At the r²SCAN level, Ti4Ga2CN (space group P-3m1) shows a resistivity from phonons at 300 K (in the basal plane) of 28.17 μΩ cm, a resistivity from phonons at 300 K (along c) of 48.16 μΩ cm, an electron-phonon coupling constant λ of 0.596 and an electrons' mean free path at 300 K of 7.331 nm.
According to HSE, a tungsten-on-strontium antisite in scheelite strontium tungsten oxide has a transition level above valence band (+4/+3) of 1.33 eV, a transition level below conduction band (+4/+3) of 4.72 eV, a transition level above valence band (+3/+2) of 2.56 eV, a transition level below conduction band (+3/+2) of 3.49 eV, a transition level above valence band (+2/+1) of 3.10 eV and a transition level below conduction band (+2/+1) of 2.95 eV.
At the PBEsol+D3(BJ) level, rock-salt HgS (space group Fm-3m) shows a volume of 19.6 Å³ per atom. As measured, HgS (F-43m) has a volume of 25.05 Å³/atom (diffraction).
According to r²SCAN, monoclinic Ba2PtIn3 (space group Cm) has an interband ε2 (0.5 eV) of 51, an interband ε2 (0.75 eV) of 53, an interband ε2 (1 eV) of 36, an interband ε2 (1.25 eV) of 29, an interband ε2 (1.5 eV) of 21 and an interband ε2 (2 eV) of 16.
At the PET-OMat-S (machine-learned potential) level, tetragonal copper cadmium germanium selenide ((001) biaxial strain, ε = +2%) shows an energy relative to the unstrained cell of 3.336 meV/atom and a mean in-plane stress, positive in tension of 1.094 GPa.
At the r²SCAN level, CaMgSn (space group Pnma) shows a colour CIELAB (L*) of 81, a colour CIELAB (a*) of -5, a colour CIELAB (b*) of 0.00 and a colour CIELAB (C*) of 5.
At the r²SCAN level, hexagonal CrRu3 (space group P6_3/mmc) shows a magnetic moment of 0.20 μB per atom.
According to r²SCAN, matlockite-type barium fluoride chloride has a computed least direct gap of 5.95 eV.
At the HSE level, the tetragonal AgAl (1 0 0) surface (space group P4/mmm) (12.8 Å slab) shows a computed band gap of 0.00 eV.
According to r²SCAN, tetragonal Ru2MnAl (space group P4/mmm) has a volume of 13.2 Å³ per atom.
According to r²SCAN, tetragonal Ga5C (space group I-4m2) has a density of 6.11 g/cm³, an energy above competing phases of 422 meV/atom, a cohesive energy of 3.21 eV/atom and a states at Fermi level of 0.35 per eV per atom.
At the PET-OMat-S (machine-learned potential) level, TbPt4Au (space group F-43m) shows a bulk modulus of 173 GPa.
At the r2SCAN+U level, triclinic Bi2MnFeO6 (space group P1) shows an elastic constant (C11) of 226 GPa, an elastic constant (C12) of 63.1 GPa, an elastic constant (C13) of 89.0 GPa, an elastic constant (C22) of 187 GPa, an elastic constant (C23) of 77.8 GPa and an elastic constant (C33) of 115 GPa.
At the r2SCAN+rVV10 level, monoclinic Sr4Sn2Bi5 (space group P2/m) shows an absorption of a small sphere in water (400 to 700 nm) of 16 μm²/μm³ and an absorption of a small sphere in water (700 to 1350 nm) of 9.5 μm²/μm³.
According to r²SCAN, monoclinic Ta9W (space group P2_1/m) has a nearest neighbours (Ta–W) of 2.78 Å and a nearest neighbours (Ta–Ta) of 2.82 Å.
At the r²SCAN level, monoclinic Cd2ZnS3 (space group Cc) shows a volume of 23.3 Å³ per atom.
At the r2SCAN+U level, FeCr(PO4)2 (space group R3) shows an energy above hull of 44 meV/atom and a density of 3.53 g/cm³.
At the GGA-PBEsol level, triclinic In2SnS5 (space group P1) shows a hole mass (harmonic mean over directions) of 0.623 m_e, a shear modulus (Hill average) of 10.15 GPa, a Young's modulus (Hill average) of 24.99 GPa, a Poisson's ratio (Hill average) of 0.231 and a longitudinal speed of sound in a polycrystal of 2.817 km/s.
According to r2SCAN+SOC, orthorhombic Au3SeF2 (space group Immm) has a formation energy of -0.39 eV per atom.
At the DD-RSH-CAM level, a silicon-on-germanium antisite in hexagonal BaGeSi3O9 (space group P-6c2) shows a transition level above valence band (+1/0) of 1.75 eV and a transition level below conduction band (+1/0) of 6.69 eV.
At the r²SCAN level, La2Ni4GeP3 (space group P4mm) (remark: metallic, and in good metals electrons carry most of the heat) shows a bulk over shear modulus of 1.60, a longitudinal sound speed of 5.26 km/s, a transverse sound speed of 3.07 km/s, a mean sound speed of 3.41 km/s, a Debye temperature of 403 K and a minimum lattice thermal conductivity of 1.0 W/(m K). In experiments on LaNi2P1.5Ge0.5 (alloy, I4/mmm), the Debye temperature is 394 K (calorimetric, T^3 term of heat capacity).
According to GGA-PBEsol, SrCaTiO4 (space group Cmcm) (remark: doubtful) has a hole mass (harmonic mean over directions) of 1.370 m_e.
At the r²SCAN level, tetragonal Ni3Rh4Si (space group I4/mmm) shows a states at the Fermi level of 0.83 per eV per atom.
According to r²SCAN, tetragonal Zr3Ru2Ir (space group P4/mmm) has a resistivity times mean free path along worst axis of 18.6 ×10⁻¹⁶ Ω m².
At the r²SCAN level, La3Mg3Al8 (space group Immm) (remark: metallic, and in good metals electrons carry most of the heat) shows a bulk over shear modulus of 1.48, a longitudinal sound speed of 5.69 km/s, a transverse sound speed of 3.39 km/s, a mean sound speed of 3.76 km/s, a Debye temperature of 396 K and a minimum lattice thermal conductivity of 0.87 W/(m K).
According to HSE06 + SOC, electron carriers in tetragonal KAlTe2 (space group I4/mcm) has a Seebeck coefficient at 900 K (doping 1e+18 per cm³) of -528 μV/K, a Seebeck coefficient at 900 K (doping 1e+19 per cm³) of -334 μV/K, a Seebeck coefficient at 900 K (doping 1e+20 per cm³) of -175 μV/K and a Seebeck coefficient at 900 K (doping 1e+21 per cm³) of -87 μV/K.
At the r²SCAN level, La2Au4ZnGe3 (space group P-4m2) (remark: metallic, and in good metals electrons carry most of the heat) shows a bulk over shear modulus of 2.68, a longitudinal sound speed of 3.76 km/s, a transverse sound speed of 1.88 km/s, a mean sound speed of 2.10 km/s, a Debye temperature of 228 K and a minimum lattice thermal conductivity of 0.55 W/(m K).
At the TPSS level, tetragonal Au (gold) (space group I4/mmm) shows a volume of 17.6 Å³ per atom. Measurements on Au (Fm-3m) find a volume of 16.96 Å³/atom (diffraction).
According to r²SCAN, pyrope (Mg3Al2Si3O12) has a bulk over shear modulus of 1.87, a longitudinal sound speed of 9.17 km/s, a transverse sound speed of 5.13 km/s, a mean sound speed of 5.71 km/s, a Debye temperature of 805 K and a minimum lattice thermal conductivity of 2.4 W/(m K). Measurements on it find a longitudinal speed of sound of 9.12 km/s (pyrope, 298 K, isotropic average from elastic moduli), a transverse speed of sound of 5.02 km/s (pyrope, 298 K, isotropic average from elastic moduli), a mean speed of sound of 5.589 km/s (measured elastic constants) and a Debye temperature of 788 K (pyrope, 298 K, from elastic constants, from room-temperature elastic moduli).
According to r²SCAN, CaY3Pt8 (space group P3m1) has a states at the Fermi level per eV per atom of its element (Ca 3d) of 0.24, a states at the Fermi level per eV per atom of its element (Y 4d) of 0.56 and a states at the Fermi level per eV per atom of its element (Pt 5d) of 0.36.
At the r2SCAN+rVV10 level, monoclinic ordered CuIn0.5Ga0.5TeSe (space group C2) shows an elastic constant (C46) of -0.4 GPa.
At the HSE level, tetragonal La2AcMnPO3Te (space group P4/nmm) shows a computed band gap of 1.81 eV.